Ba has a first ionization potential of 5.21 eV. No has a first ionization potential of 6.63 eV. The first ionization potential of Cm is 5.99 eV. The measured first ionization potential of Br is 11.81 eV.